Simulation summary

r²SCAN run on ZrCrGe2 (C2/c), no spin finished: formation energy per atom = -0.30 eV/atom
r²SCAN run on cesium calcium hydride Cs4Ca3H10 (I4/mmm, No. 139) finished: formation energy per atom = -0.48 eV/atom
r²SCAN run on TaNiPt2 (I4/mmm) finished: formation energy per atom = -0.69 eV/atom
r²SCAN run on intermetallic MgHfAl (Cmcm, No. 63) finished: formation energy per atom = -0.29 eV/atom
r²SCAN run on SrCu2Al2 (I4/mmm) finished: formation energy per atom = -0.24 eV/atom
DFT-LDA run on tantalum niobium sulfide TaNbS4 (P-3m1, No. 164), 2 + 2 superlattice (remark: doubtful: it includes the strain energy of another functional's geometry) finished: formation energy per atom = -1.20 eV/atom
r2SCAN+rVV10 run on Mo5NiP2 (C2) finished: formation energy per atom = -0.32 eV/atom
SevenNet-l3i5 (machine-learned potential) run on silver mercury indium telluride Ag3Hg2In3Te8 (P-4, No. 81) finished: formation energy per atom = -0.27 eV/atom
GGA-PBEsol run on Ga7PAs6 (R3m, No. 160) finished: formation energy per atom = -0.32 eV/atom
r2SCAN+rVV10 run on intermetallic La2Sn3Bi3 (Pmmm, No. 47) finished: formation energy per atom = -0.60 eV/atom
r2SCAN+D3(BJ) run on VSn2S5Se (P3m1, No. 156) finished: formation energy per atom = -0.68 eV/atom
r²SCAN run on nickel aluminum germanide Ni3Al3Ge4 (Im-3m, No. 229) finished: formation energy per atom = -0.19 eV/atom
PBE+D3 run on rubidium copper vanadium sulfide Rb2CuVS4 (Fddd, No. 70) finished: formation energy per atom = -1.03 eV/atom
RPA@r2SCAN run on silver scandium selenide AgScSe2 (R-3m, No. 166) finished: formation energy per atom = -1.23 eV/atom
HSE run on Hf4NbC5 (I4/m) finished: formation energy per atom = -1.00 eV/atom
revTPSS run on intermetallic NiRhPt4Al6 (I4/mmm, No. 139) (remark: doubtful: it includes the strain energy of another functional's geometry) finished: formation energy per atom = -0.88 eV/atom
r²SCAN run on ZrSnO3 (R3m) finished: formation energy per atom = -2.66 eV/atom
r2SCAN+rVV10 run on Ga2GeBr6Cl2 (P-3) finished: formation energy per atom = -0.90 eV/atom
PET-MAD-S 1.6 (machine-learned potential) run on In4AlAs2Sb3 (Imm2) finished: formation energy per atom = -0.29 eV/atom
rMS-RPBEl run on Ta2Pd (P4/nmm) (remark: doubtful: it includes the strain energy of another functional's geometry) finished: formation energy per atom = -0.27 eV/atom
r2SCAN+rVV10 run on thallium platinum selenide TlPt2Se3 (P-3m1, No. 164) finished: formation energy per atom = -0.50 eV/atom
r2SCAN+rVV10 run on barium gadolinium sulfide BaGd2S4 (Pnma, No. 62) finished: formation energy per atom = -2.46 eV/atom
SCAN run on Mo3S4SeTe (Cm, No. 8) (remark: doubtful: it includes the strain energy of another functional's geometry) finished: formation energy per atom = -0.79 eV/atom
rVV10 run on demicheleite-(Br) (bismuth sulfobromide) finished: formation energy per atom = -0.58 eV/atom [experiment: formation enthalpy -168.2 kJ/mol (powder, 298 K, decomposition pressure measurements)]
r²SCAN run on La2InSi (Amm2) finished: formation energy per atom = -0.70 eV/atom
r²SCAN run on intermetallic LaScIr (Pnma, No. 62) finished: formation energy per atom = -0.77 eV/atom
r²SCAN run on intermetallic Sr2MgCuZn2 (Ibam, No. 72) finished: formation energy per atom = -0.12 eV/atom
PBEsol+D3(BJ) run on GaBP2 (P3m1, No. 156) (remark: doubtful: it includes the strain energy of another functional's geometry) finished: formation energy per atom = -0.14 eV/atom
r²SCAN run on PaCmFe4 (P-3m1, No. 164) finished: formation energy per atom = 0.03 eV/atom
r²SCAN run on pentlandite-type Co8FeS8 finished: formation energy per atom = -0.42 eV/atom
r²SCAN run on intermetallic Sr2PdPt (P2_1/m, No. 11) finished: formation energy per atom = -0.75 eV/atom
r²SCAN run on rhodium titanium sulfide RhTi2S4 (C2/m, No. 12) finished: formation energy per atom = -1.33 eV/atom